Simulation summary

When HfGe₂ (space group Cmcm) (+2% uniaxial strain along [001]) is calculated with PBEsol, the lowest optical phonon frequency at Γ (imaginary shown as negative) is 69.78 1/cm. We ran r²SCAN+rVV10 on BeZn₃O₄ (space group I4̄2m) and found that its shear modulus is 60 GPa and its Young's modulus E is 161 GPa. We ran PBEsol, with independent particles on CoScGe (space group Pnma) (gap: HSE06, wavelength: 365, period: 100, width: 30, height: 150) and found that its refractive index n of the film at 365 nm is 2.61 and its imaginary part of the film's refractive index at 365 nm is 2.16. We ran r2SCAN on NiCo₅ (space group Amm2) and found that its net magnetization is 1.75 T and its spin polarization at the Fermi level is -67 %. When In₅TlS₈ (space group Cm) is calculated with r2SCAN, the E_hull is 6 meV atom⁻¹, the cohesive energy per atom is 3.44 eV/atom, the density is 5.10 g/cm^3 and the formation energy E_f calculated with spin–orbit coupling (SOC) is -0.734 eV/atom. We ran r²SCAN+rVV10 on SnNpLiCl₆ (space group P3̄1c) and found that its effective density of states for holes at T = 300 K is 7.8e+20 cm^-3, its splitting between the top valence band and the next same-spin band is 0.00 eV and its E_VBM − E_VBM(opposite spin) is 1.35 eV. When UCs₂Cl₄F₂ (space group P1̄) is calculated with r²SCAN+U shifted to the HSE06 gap, the n (λ = 589 nm, E at 46° to a) is 1.61, the n (λ = 589 nm, E at 44° to a) is 1.67 and the real part of the refractive index at 589 nm with the electric field 56° off the b axis is 1.68. When PuMgCsF₆ (space group Imma) is calculated with HSE06, the calculated smallest direct band-gap energy E_g,dir is 4.00 eV. When electrons in MgZnSeS (space group R3m) is calculated with HSE06 with spin–orbit coupling, the peak relaxation-time-normalized power factor at 300 K is 1.7 ×10¹⁰ W/(m K² s), the peak relaxation-time-normalized power factor at 600 K is 4.8 ×10¹⁰ W/(m K² s) and the peak relaxation-time-normalized power factor at 900 K is 8.6 ×10¹⁰ W/(m K² s). When Cu₆Pt₅ (space group P1) is calculated with r2SCAN, the shortest Pt–Cu bond length is 2.58 Å, the d_NN(Cu–Cu) is 2.63 Å and the d_NN(Pt–Pt) is 2.63 Å. When SrRbPO₄ (space group P2₁/m) is calculated with HSE06, the calculated VBM–CBM gap is 6.54 eV. When Re₃Cs₃S₄I₄ (space group Fm3̄m) is calculated with r²SCAN+rVV10, the E_hull is 0.0 meV atom⁻¹, the cohesive energy per atom is 4.32 eV/atom, the density is 5.37 g/cm^3 and the formation energy E_f calculated with spin–orbit coupling (SOC) is -1.115 eV/atom. We ran r²SCAN+rVV10 with HSE06 band edges on Pnna GeAsSe(001) on Fm-3m Na2Se(110) and found that its ΔE_v (film relative to the substrate) is -0.44 eV and its ΔE_c (film relative to the substrate) is -1.11 eV. When Mn₂PbCs₃Br₉ (space group P3̄m1) is calculated with HSE06, the maximum magnitude of the atomic-sphere moment μ(Mn) is 4.53 Bohr magnetons. We ran PBEsol on Sn₂PtPd (space group Pmn2₁) and found that its cell volume per atom is 19.1 A^3/atom. When Cs₂GeF₆ (space group Fm3̄m) is calculated with r2SCAN, the cell volume per atom is 20.1 A^3/atom. As measured, it has a volume of 20.18 Å³/atom (diffraction).